| formula | space group | case | method | remark | result | lab value |
|---|---|---|---|---|---|---|
| LaY5Sc2O12 | #1 | P = 3 GPa | r2SCAN | - | maximum distance from Y to its first-shell neighbors 2.349 Å; relative volume variation -1.907 % | - |
| YCuHfS4 | Imma | - | r2SCAN | - | bulk modulus K 74 GPa | - |
| Cs2CrF6(110) slab | #225 | 6.3 Å thick layer | BLYP | - | largest atomic spin magnetic moment 1.828 Bohr magnetons | - |
| YAg4Al2 | #139 | - | r2SCAN | - | mass per unit volume 7.46 g/cm3; energy above the lowest-energy combination of other phases 38 meV per atom; cohesive energy per atom 3.51 eV per atom; DOS at the Fermi level 0.38 per eV per atom | - |
| LuAl3C3 | #194 | - | HSE06 + SOC | - | intrinsic σ/τ along the a axis at 600 K 0.0063 ×10¹⁸ per Ω m s; intrinsic σ/τ along the a axis at 900 K 0.11 ×10¹⁸ per Ω m s; intrinsic σ/τ along c at 600 K 0.0099 ×10¹⁸ per Ω m s; intrinsic σ/τ along c at 900 K 0.16 ×10¹⁸ per Ω m s | - |
| beta-HfMo2O8 | #15 | -2% isotropic strain within the (001) plane | PET-MAD-S 1.6 (machine-learned potential) | - | minimum optical phonon frequency ω_min at the Γ point (imaginary modes negative) 66.72 cm-1 | - |
| SrRuAgP | #129 | - | r2SCAN | - | Im ε_inter at ħω = 3 eV 7.6; Im ε_inter at ħω = 5 eV 5.2 | - |
| Sr3Sc3Sb4 | #11 | - | r2SCAN | - | mass per unit volume 4.51 g/cm3; energy above the lowest-energy combination of other phases 132 meV per atom; cohesive energy per atom 3.77 eV per atom; DOS at the Fermi level 0.36 per eV per atom | - |
| BaAu2SnSeO3 | #1 | - | SevenNet-0 (machine-learned potential) | - | enthalpy of formation -1.1 eV per atom | - |
| Sc2IrAgC | #123 | - | r2SCAN | - | 11 component of the elastic stiffness tensor in Voigt notation 246 GPa; 12 component of the elastic stiffness tensor in Voigt notation 38.5 GPa; 13 component of the elastic stiffness tensor in Voigt notation 76.6 GPa; 33 component of the elastic stiffness tensor in Voigt notation 509 GPa; 44 component of the elastic stiffness tensor in Voigt notation 57.3 GPa; 66 component of the elastic stiffness tensor in Voigt notation 47.1 GPa | - |
| hexagonal BaAgP (0001) on an orthorhombic Y3TaO7 (110) substrate | - | - | r2SCAN+rVV10 with HSE06 band edges | - | VBO (BaAgP relative to Y3TaO7) 4.28 eV; CBO (BaAgP relative to Y3TaO7) -0.05 eV | - |
| AcBiPa2O8 | Pmmm | - | r2SCAN | - | Bi 6s orbital occupancy per atom 1.9; mean energy of the filled bismuth 6s states measured from the valence band edge -8.10 eV; Bi 6p orbital occupancy per atom 1.2; mean energy of the filled bismuth 6p states measured from the valence band edge -4.16 eV; Ac 6d orbital occupancy per atom 1.1; mean energy of the filled actinium 6d states measured from the valence band edge -3.20 eV | - |
| Ba3MgSi2 | #72 | 300 K | r2SCAN | - | frequency at which the normalised accumulated lattice thermal conductivity for 100 nm crystallites reaches 50% 40 cm-1; frequency at which the normalised accumulated lattice thermal conductivity for 100 nm crystallites reaches 90% 87 cm-1 | - |
| HfPd3In2 | #123 | - | r2SCAN | - | enthalpy of formation -0.6 eV per atom | - |
| Ba2MgZn4Ga3 | #115 | - | r2SCAN | - | free-carrier plasma frequency 4.45 eV; r.m.s. Fermi speed 6.36 ×10⁵ m/s; resistivity–mean free path product (ρλ) 16.7 ×10⁻¹⁶ Ω m²; lowest plasma frequency ω_p 3.99 eV; largest intraband plasma frequency 4.67 eV; ρλ product along the best axis 15.0 ×10⁻¹⁶ Ω m² | - |
| KBH4 | P42/nmc | Dy on K's site | HSE06 | 4f levels left out | double donor level (2+/+) above E_v 4.81 eV; double donor level (2+/+) below E_c 2.60 eV; donor level (+/0) above E_v 6.07 eV; donor level (+/0) below E_c 1.33 eV; acceptor level (0/−) above E_v 7.31 eV; acceptor level (0/−) below E_c 0.09 eV | - |
| amorphous Si55Al45 oxynitride with 28% N | - | - | r2SCAN | a learned potential made the glass | calculated band gap including tail states 3.686 eV | - |
| Zr2Ti2PdPt3Si4 | #42 | - | PBEsol | doubtful | static dielectric constant κ 22 | - |
| ordered Zr0.5Ti0.5O2 | #5 | +3% isotropic strain within the (001) plane | PBEsol | without LO-TO splitting | maximum zone-center phonon frequency (no LO-TO splitting) 625 cm-1 | unstrained Zr0.5Ti0.5O2 (zirconium titanate, Zr/Ti disordered, Pbcn): highest zone-centre phonon = 790 cm⁻¹ (powder, Raman spectroscopy) |
| PtGeSe4 | C2/m | - | HSE06 | - | calculated bandgap in the monolayer limit 1.40 eV | - |
| MoO2Te | #2 | - | r2SCAN+U | - | first moment of the normalized molybdenum partial phonon density of states 204 cm-1; first moment of the normalized oxygen partial phonon density of states 403 cm-1; first moment of the normalized tellurium partial phonon density of states 99 cm-1 | - |
| RaLa2Br8 | #12 | - | r2SCAN + SOC | - | energy separation of the spin-split valence bands 0.00 meV; spin-splitting parameter α of the valence band 0.00 eV Å; SOC-induced conduction-band spin splitting 0.00 meV; spin-splitting parameter α of the conduction band 0.00 eV Å | - |
| Ta2Te2Se | #12 | - | r2SCAN+rVV10 | - | V/N 25 Å³/atom | - |
| La2CuFeO6 | #12 | - | r2SCAN+U shifted to the HSE06 gap | - | calculated energy difference ΔE (absorption onset minus band gap) 0.59 eV; energy at which direct absorption first reaches 10 per micrometre 1.97 eV; optical absorption coefficient for vertical transitions at a wavelength of 589 nm 57 per μm; ideal solar conversion efficiency of a 0.5 micron thick PV cell without phonon-assisted absorption 15.7 % | - |